The element Os has a first electron affinity of 1.08 eV.

N has no positive first electron affinity: its atomic anion is unbound.